Ti3VFe8 (R3m) by r2SCAN + spin-orbit coupling -> magneto-crystalline anisotropy energy density K_MCA 0.082 MJ/m³, MCA energy 0.0090 meV per magnetic atom, spin contribution to the magnetization 0.93 T
Zr/ZnSe(110) Schottky contact by r2SCAN with HSE06 band edges (remark: this method failed a lab check: a barrier's change between two contacts on one III–V crystal; this method failed a lab check: a barrier's change between two nitrides or other such compounds on Si or Ge) -> Schottky barrier Φn 0.42 eV, Schottky barrier Φp 1.87 eV
NASICON-type O₂₄P₆SrZr₄ by HSE06 -> electronic dielectric constant 2.74, n 1.66, Δn 0.011, R (below Eg) 0.061, electronic polarizability 45.4 Å³ per formula unit
Nb₂Pt (I4/mcm) by PET-MAD-S 1.6 (machine-learned potential) (remark: without LO-TO splitting) -> top zone-centre optical mode 264 cm-1
C20H20N6NiO10 (P-1) by r2SCAN+rVV10 -> E_hull 292 meV atom⁻¹, cohesive energy 4.93 eV per atom, theoretical density 1.79 g/cm^3
Y3PtAl3Sn2 (P-62m) by MS-B86bl -> formation energy per atom -0.86 eV per atom
CaGa₃Pd₂ (P6/mmm) by r2SCAN -> Ga quadrupolar coupling magnitude 31.9 MHz, highest ν_NQR(Ga) 16.6 MHz
fcc Pt, under biaxial strain of +0.75% in the (111) plane by r2SCAN+SOC -> density of states within about 0.2 eV of the Fermi energy 1.586 states/eV per atom, mean Fermi velocity ⟨vF⟩ 4.076 10⁵ m/s, isotropically averaged Drude plasma energy 7.510 eV, free-carrier plasma energy in the ab plane 7.386 eV, ħω_p,c 7.752 eV, directionally averaged resistivity–mean free path product 4.425 10⁻¹⁶ Ω m²; vs experimental value: unstrained Pt (Fm-3m): plasma energy 5.1 eV, plasma energy 6.6 eV (300 K, infrared Drude fit); unstrained Pt (fcc, Fm-3m): plasma energy 5.15 eV (optical)
rhombohedral PdCoO₂(0001)/hexagonal BeO(11-20) by r2SCAN+rVV10 with HSE06 band edges (remark: this method failed a lab check: a barrier's change between two metals on one substrate) -> Schottky barrier Φn 5.13 eV, Schottky barrier Φp 4.46 eV
CdSe₂Zn (Cm), zinc vacancy defect (VZn), at (0.49, 0, 0.48), Wyckoff 2a by r2SCAN+rVV10 with HSE06 band edges (remark: further charges may be stable) -> E(2+/0) - E_VBM 0.12 eV, E_CBM - E(2+/0) 1.73 eV, E(−/2−) - E_VBM 0.84 eV, E_CBM - E(−/2−) 1.00 eV
Ag2SeI4 (I4/m), on the lattice of Ag2TeI4 by PBEsol -> softest optical mode frequency at q = 0 (negative if unstable) 35.21 cm-1, mean electronic dielectric constant ε∞ 7.124, long-wavelength index of refraction (isotropic average) 2.669
Se₂Si (P-3m1), -2% uniaxial deformation along [11-20] by rev-vdW-DF2 -> mean atomic volume 21.4 Å^3/atom; vs experimental value: unstrained Se2Si (Ibam): volume 28.28 Å³/atom (diffraction)